First-principles data

At the PET-OMAD-S (machine-learned potential) level, Cr3Sn (space group Pm-3n) shows a lowest optical phonon at the zone centre (negative if imaginary) of 105.1 cm⁻¹, a mean linear thermal expansion coefficient at 300 K of 8.967 10⁻⁶/K, a mean Grüneisen parameter at 300 K of 2.024, a heat capacity at constant pressure at 300 K of 91.72 J/(mol K) and an entropy at 298.15 K of 104.20 J/(mol K).
According to self-consistent phonons (a learned potential corrected by PBEsol, on DFT's structure as the potential relaxed it when warm), Th2O2SeS (space group P4mm) (temperature: 300) has a vibrational free energy at 300 K by SCPH in a potential corrected to PBEsol of -1.1 meV per atom, a vibrational entropy at 300 K by SCPH in a potential corrected to PBEsol of 169.8 J/(mol K) and a temperature from which it is stable by SCPH in a potential corrected to PBEsol of 0.0 K.
According to r2SCAN+rVV10, harmonic, Ba₂Ge₂Se₅ (space group Pnma) has a vibrational entropy at 298 K by r2SCAN of 377.1 J/(mol K), a lowest phonon among the waves that double the cell (negative if imaginary) by r2SCAN of 22 cm⁻¹, a highest phonon at Γ without the LO shift by r2SCAN of 299 cm⁻¹, a mean phonon frequency by r2SCAN of 126 cm⁻¹, a zero-point energy by r2SCAN of 23.4 meV per atom and a ratio of the lowest phonon gap's upper edge to its lower (1 if there is no gap) by r2SCAN of 1.1.
According to GGA-PBEsol, SnCd₃S₄ (space group P4/mmm) has an entropy at 298.15 K of 308.32 J/(mol K).
In the lab, ZnS (P63mc) shows a linear thermal expansion coefficient of 6.2 10⁻⁶/K (wurtzite 2H, 298 K, average coefficient). In the lab, ZnS (phase not stated) shows a Grüneisen parameter of 0.76 (298 K) and a heat capacity of 11 cal/(mol K). According to PET-OMAD-S (machine-learned potential), wurtzite ZnS (space group P63mc) (started as wurtzite) has a lowest optical phonon at the zone centre (negative if imaginary) of 71.43 cm⁻¹, a mean linear thermal expansion coefficient at 300 K of 8.506 10⁻⁶/K, a thermal expansion coefficient across the c axis at 300 K of 8.646 10⁻⁶/K, a thermal expansion coefficient along the c axis at 300 K of 8.227 10⁻⁶/K, a mean Grüneisen parameter at 300 K of 0.984 and a heat capacity at constant pressure at 300 K of 45.34 J/(mol K).
According to PET-OMAD-S (machine-learned potential), NbTiN₂ (space group P6̄m2) has an entropy at 298.15 K of 58.04 J/(mol K).
In experiments on BeTe (F-43m), the linear thermal expansion coefficient is 7.66 10⁻⁶/K (300 K, handbook value). In experiments on BeTe (zinc blende, F-43m), the linear thermal expansion coefficient is 7.66 10⁻⁶/K (300 K). At the GGA-PBEsol level, wurtzite beryllium telluride (BeTe) shows a lowest optical phonon at the zone centre (negative if imaginary) of 65.59 cm⁻¹, a mean linear thermal expansion coefficient at 300 K of 7.329 10⁻⁶/K, a thermal expansion coefficient across the c axis at 300 K of 7.407 10⁻⁶/K, a thermal expansion coefficient along the c axis at 300 K of 7.172 10⁻⁶/K, a mean Grüneisen parameter at 300 K of 0.855 and a heat capacity at constant pressure at 300 K of 41.30 J/(mol K).
At the a learned potential, quasi-harmonic to first order, at constant pressure, on a structure that the potential relaxed and DFT didn't level, Sm3Er3Tl2 (space group Im-3m) shows a heat capacity at constant pressure at 300 K by a learned potential of 200.8 J/(mol K).
According to PBEsol, harmonic, at constant volume, CsLa2CuTeS3 (space group Cmcm) (element: Cu) has a harmonic heat capacity at 298 K by PBEsol of 189.6 J/(mol K).
At the PBEsol, quasi-harmonic to first order, at constant pressure, with the electrons' part, if any level, Mg₃Er (space group Fm3̄m) shows a heat capacity at constant pressure at 300 K by PBEsol of 97.6 J/(mol K).
As measured, Na3Sb (P63/mmc) has a standard entropy of 176.2 J/(mol K) (298 K). At the DFT-LDA level, cubic sodium antimonide (Na3Sb) shows a lowest optical phonon at the zone centre (negative if imaginary) of 92.14 cm⁻¹, a mean linear thermal expansion coefficient at 300 K of 41.77 10⁻⁶/K, a mean Grüneisen parameter at 300 K of 1.986, a heat capacity at constant pressure at 300 K of 103.68 J/(mol K) and an entropy at 298.15 K of 167.72 J/(mol K).
At the PET-OMAD-S (machine-learned potential) level, B2 YAu (space group Pm-3m) shows a mean linear thermal expansion coefficient at 300 K of 14.59 10⁻⁶/K, a mean Grüneisen parameter at 300 K of 2.141, a heat capacity at constant pressure at 300 K of 50.36 J/(mol K) and an entropy at 298.15 K of 100.80 J/(mol K).